Computed values

compound & symmetry & case & method & result & lab value \\
\hline
TaPt2 & Fd-3m & - & OFR2 & average volume per atom 16.2 Å^3/atom & TaPt2 (Cmcm): volume 15.90 Å³/atom (diffraction) \\
IrGeP & Pmn2$_1$, #31 & - & r²SCAN & 11 component of the elastic stiffness tensor in Voigt notation 303 GPa; 12 component of the elastic stiffness tensor in Voigt notation 116 GPa; 13 component of the elastic stiffness tensor in Voigt notation 47.5 GPa; 22 component of the elastic stiffness tensor in Voigt notation 360 GPa; 23 component of the elastic stiffness tensor in Voigt notation 121 GPa; 33 component of the elastic stiffness tensor in Voigt notation 442 GPa & - \\
GaBP$_2$ & I$\bar{4}$2d, #122 & - & r²SCAN & ε$_{elec}$ from r2SCAN 9.89 & - \\
Co$_3$Nb & R$\bar{3}$m, #166 & - & r2SCAN+SOC & μ₀M_spin 0.45 T & Co3Nb (C15, Fd-3m): saturation moment per atom 0.128 μB \\
Ga$_2$NiHf & Cmcm, #63 & - & r²SCAN & modulus of the nickel nuclear quadrupole coupling e²Qq/h 12.3 MHz; highest Ni NQR frequency 6.51 MHz; EFG tensor eigenvalue V$_{zz}$ for Ga 4.72 ×10²¹ V/m²; Ga-site field-gradient asymmetry parameter 0.20; modulus of the gallium nuclear quadrupole coupling e²Qq/h 19.5 MHz; highest Ga NQR frequency 9.81 MHz & - \\
In$_2$V$_4$CO & P$\bar{3}$m1, #164 & - & PBEsol & formation energy from the elements -0.64 eV per atom & - \\
MgBaSbF & P4/nmm, #129 & absolute temperature 600 K & r2SCAN+rVV10 & 50% quantile of the κ$_L$-weighted phonon frequency distribution for a 100 nm grain size 57 1/cm; 90% quantile of the κ$_L$-weighted phonon frequency distribution for a 100 nm grain size 205 1/cm & - \\
Ga$_2$PtIr$_2$TaHf$_2$Li$_3$Si & Cm, #8 & - & r²SCAN & shear modulus of elasticity 84 GPa; Young's modulus of elasticity 216 GPa & - \\